Simulation summary

r²SCAN+rVV10 run on a-Hf0.54Y0.24Al0.11Ti0.11O1.825 (remark: a learned potential made the glass) finished: vibrational entropy at 300 K = 2.35 k_B per atom, zero-point energy = 68.8 meV/atom
PBEsol+DMFT run on MgZrNi4 in F-43m finished: electronic heat capacity coefficient γ = 8.904 mJ/(mol K²)
PBEsol run on double perovskite Ba2ZnMoO6 finished: lowest optical phonon at the zone centre (negative if imaginary) = 105.5 cm⁻¹, mean linear thermal expansion coefficient at 300 K = 11.26 10⁻⁶/K, mean Grüneisen parameter at 300 K = 1.845, heat capacity at constant pressure at 300 K = 209.3 J/(mol K), entropy at 298.15 K = 243.9 J/(mol K)
PBEsol+DMFT run on Cr2MoCo in Fm-3m, cubic finished: electronic heat capacity coefficient γ = 63.96 mJ/(mol K²)
PBEsol+DMFT run on TiFeCoSi in F-43m, cubic finished: electronic heat capacity coefficient γ = 21.908 mJ/(mol K²)
r2SCAN run on ScNi2Si3 in I4/mmm, tetragonal finished: vibrational entropy (50 K) = 5.4 J/(mol K), vibrational entropy (100 K) = 31.2 J/(mol K), vibrational entropy (200 K) = 91.8 J/(mol K), vibrational entropy (298 K) = 139.8 J/(mol K), vibrational entropy (600 K) = 236.4 J/(mol K), vibrational entropy (1000 K) = 311.4 J/(mol K)
r2SCAN run on Be4B in P4/nmm, tetragonal finished: energy above hull = 16 meV/atom, cohesive energy = 4.29 eV/atom, states at Fermi level = 0.09 per eV per atom, unenhanced Sommerfeld coefficient = 1.05 mJ/(mol K²), density = 1.98 g/cm³; vs experimental value: density = 1.94 g/cm³ (tetragonal, theoretical density)
r2SCAN run on Mg14NbSb in P-6m2, hexagonal finished: energy above hull = 106 meV/atom, cohesive energy = 2.04 eV/atom, states at Fermi level = 0.50 per eV per atom, unenhanced Sommerfeld coefficient = 18.7 mJ/(mol K²), density = 2.63 g/cm³, formation energy with spin-orbit coupling = 0.022 eV/atom
r2SCAN run on L12 Ni3Ge finished: energy above hull = 0.0 meV/atom, cohesive energy = 4.70 eV/atom, states at Fermi level = 0.53 per eV per atom, unenhanced Sommerfeld coefficient = 5.00 mJ/(mol K²), density = 9.37 g/cm³
r²SCAN+rVV10 run on amorphous In65Zn18Ga11Si6 oxide (remark: a learned potential made the glass) finished: vibrational entropy at 300 K = 2.61 k_B per atom, zero-point energy = 63.7 meV/atom
r2SCAN run on Ca4RhO6 in R-3c, rhombohedral finished: energy above hull = 15 meV/atom, cohesive energy = 5.41 eV/atom, states at Fermi level = 0.11 per eV per atom, unenhanced Sommerfeld coefficient = 2.9 mJ/(mol K²), density = 4.31 g/cm³
r2SCAN run on LaPt2Ga2 in I4/mmm, tetragonal finished: energy above hull = 29 meV/atom, cohesive energy = 5.24 eV/atom, states at Fermi level = 0.61 per eV per atom, unenhanced Sommerfeld coefficient = 7.20 mJ/(mol K²), density = 11.19 g/cm³, formation energy with spin-orbit coupling = -1.028 eV/atom
r²SCAN+rVV10, quasi-harmonic to first order, at constant pressure, with the electrons' part, if any run on Ba3In2O6 in I4/mmm, tetragonal finished: heat capacity at constant pressure at 300 K by r2SCAN = 243 J/(mol K)
r2SCAN run on Cu2Sc2O5 in Pna21, orthorhombic finished: isochoric heat capacity (50 K) = 20.7 J/(mol K), isochoric heat capacity (100 K) = 64.8 J/(mol K), isochoric heat capacity (200 K) = 138.6 J/(mol K), isochoric heat capacity (298 K) = 175.5 J/(mol K), isochoric heat capacity (600 K) = 210.6 J/(mol K), isochoric heat capacity (1000 K) = 218.7 J/(mol K)
r2SCAN run on Ca2MgIr4P3 in P-4m2 finished: energy above hull = 81 meV/atom, cohesive energy = 5.31 eV/atom, states at Fermi level = 0.33 per eV per atom, unenhanced Sommerfeld coefficient = 7.8 mJ/(mol K²), density = 9.72 g/cm³, formation energy with spin-orbit coupling = -0.833 eV/atom
PBEsol+DMFT run on HfNi2Te3 in C2/m, monoclinic, (001) surface, slab thickness = 14.2 Å finished: electronic heat capacity coefficient γ = 21.582 mJ/(mol K²)
r2SCAN run on LiCaPt2Si2 in P-3m1 finished: energy above hull = 3 meV/atom, cohesive energy = 4.99 eV/atom, states at Fermi level = 0.35 per eV per atom, unenhanced Sommerfeld coefficient = 4.98 mJ/(mol K²), density = 7.91 g/cm³, formation energy with spin-orbit coupling = -0.919 eV/atom
PET-OMAD-S (machine-learned potential) run on TiTaAl2 in Cmmm finished: lowest optical phonon at the zone centre (negative if imaginary) = 112.3 cm⁻¹, mean linear thermal expansion coefficient at 300 K = 8.049 10⁻⁶/K, mean Grüneisen parameter at 300 K = 1.355, heat capacity at constant pressure at 300 K = 90.72 J/(mol K), entropy at 298.15 K = 105.28 J/(mol K)
r2SCAN run on LaMg2N2 in P-3m1, trigonal finished: energy above hull = 149 meV/atom, cohesive energy = 4.31 eV/atom, states at Fermi level = 0.26 per eV per atom, unenhanced Sommerfeld coefficient = 3.05 mJ/(mol K²), density = 5.02 g/cm³
r2SCAN run on AgZnRhF6 in P-31c, trigonal finished: isochoric heat capacity (50 K) = 48.6 J/(mol K), isochoric heat capacity (100 K) = 100.8 J/(mol K), isochoric heat capacity (200 K) = 163.8 J/(mol K), isochoric heat capacity (298 K) = 190.8 J/(mol K), isochoric heat capacity (600 K) = 215.1 J/(mol K), isochoric heat capacity (1000 K) = 220.5 J/(mol K)
PBEsol+DMFT run on La3Ni2N6 in I4/mmm, tetragonal, at p = 6 GPa finished: electronic heat capacity coefficient γ = 9.79 mJ/(mol K²)
r²SCAN, harmonic, at constant volume run on SiO2 in I-42d, tetragonal, element: O finished: harmonic heat capacity at 298 K by r2SCAN = 44.1 J/(mol K); vs experimental value: SiO2 (P3121): heat capacity = 44.4 J/(mol K) (298.15 K, evaluated compilation)
r2SCAN run on AuAl2:Ni (1 Ni_Au per 7 Au sites) finished: volume change on forming from the elements = 9.51 %, heat of formation = -0.4826 eV/atom, energy above competing phases = 0.0088 eV/atom
r2SCAN run on AuGe in P63/mmc, hexagonal finished: energy above hull = 116 meV/atom, cohesive energy = 3.54 eV/atom, states at Fermi level = 0.32 per eV per atom, unenhanced Sommerfeld coefficient = 1.52 mJ/(mol K²), density = 11.4 g/cm³, formation energy with spin-orbit coupling = 0.101 eV/atom